AsCuGeSe (Pca2<sub>1</sub>, #29), carriers: holes by HSE06 hybrid DFT => minimum effective mass of holes over all directions at the HSE06 level 0.21 mₑ, HSE06-calculated hole mass m<sub>h</sub> along the highest-mass direction 1.00 mₑ, assured HSE06 hole DOS effective mass 0.41 mₑ, p-type Fermi surface complexity factor calculated with the HSE06 hybrid functional 1.0, assured hole Fermi surface complexity factor (HSE06) 1.0, minimum same-k energy spacing between the topmost valence band and the next near the valence band maximum in HSE06 0.11 eV
CuSc<sub>2</sub>Ti (P4/mmm, #123) by r2SCAN meta-GGA => nearest-neighbour bond length d(Sc–Cu) 2.81 Å, nearest-neighbour bond length d(Sc–Ti) 3.09 Å
AgInSTe (Cc, #9), Te vacancy, in the growth that favours it most by r²SCAN+rVV10 with HSE06 band edges => formation energy E<sub>f</sub> of the defect with charge +2 for a Fermi level at the top of the valence band 1.27 eV, formation energy E<sub>f</sub> of the defect with charge 0 for a Fermi level at the top of the valence band 1.64 eV, formation energy E<sub>f</sub> of the defect with charge -1 for a Fermi level at the top of the valence band 3.06 eV, formation energy E<sub>f</sub> of the defect with charge -2 for a Fermi level at the top of the valence band 4.06 eV
CsRb2Bi (Fm-3m) by PBEsol+D3(BJ) => lowest zone-center optical phonon frequency (negative if imaginary) 47.12 cm-1
CuMg<sub>14</sub>NiO<sub>16</sub> (P4/mmm, #123) by r²SCAN+U shifted to the HSE06 gap => ordinary-ray index of refraction at a wavelength of 589 nm 1.72, RI at 589 nm (along c) 1.95
orthorhombic CoNdO<sub>3</sub> by r²SCAN+U => bulk modulus B 200 GPa; vs lab value: bulk modulus = 165 GPa (295 K, lattice parameters under high pressure)
CaO<sub>4</sub>Se (I4<sub>1</sub>/a, #88), free carriers (electrons) by r²SCAN + SOC => thermopower at 900 K for a doping level of 1e+18 cm⁻³ -566 uV/K, thermopower at 900 K for a doping level of 1e+19 cm⁻³ -369 uV/K, thermopower at 900 K for a doping level of 1e+20 cm⁻³ -184 uV/K, thermopower at 900 K for a doping level of 1e+21 cm⁻³ -73 uV/K
As<sub>2</sub>Ba<sub>2</sub>Ca<sub>2</sub>O (I4/mmm, #139) by diffusion Monte Carlo on cohesion (with LDA's fixed nodes, against r²SCAN+rVV10) => cohesive energy correction ΔE<sub>coh</sub> from diffusion quantum Monte Carlo -0.46 eV per atom
Ni<sub>5</sub>Ta (F-43m, #216) by PET-MAD-S 1.6 (machine-learned potential) => cell volume per atom 11.6 A^3/atom
Hf<sub>3</sub>Sc<sub>2</sub>Zn<sub>6</sub>Zr (I4mm, #107) by r²SCAN+SOC (remark: doubtful: it includes the strain energy of another functional's geometry) => energy of mixing ΔE<sub>mix</sub> (reference states: ScZr<sub>2</sub>Zn<sub>3</sub> and ScHf<sub>2</sub>Zn<sub>3</sub>, both in space group P4/mmm) -0.053 meV atom⁻¹
GeO<sub>4</sub>Sr<sub>2</sub> (P2<sub>1</sub>/c, #14), substitutional vanadium impurity at the Ge site by r²SCAN with HSE06 band edges => no-phonon line energy for hole trapping by the defect in charge state 0 3.95 eV, d<sub>FC</sub> (hole capture, initial charge state 0) 1.24 eV, mean energy of the phonons coupled to hole capture by a centre of charge 0 77 meV, lower-bound estimate of the Huang–Rhys parameter S for hole trapping in charge state 0 16.2, classical nonradiative hole-trapping barrier (defect charge 0 before capture) 1.48 eV, free-to-bound emission peak (radiative hole capture, initial q = 0) 2.71 eV
In3AlSe6 (Cm) by HSE06+D3(BJ) => calculated widest band gap in the vicinity of the Fermi level 1.055 eV, calculated electronic gap between occupied and empty levels 1.055 eV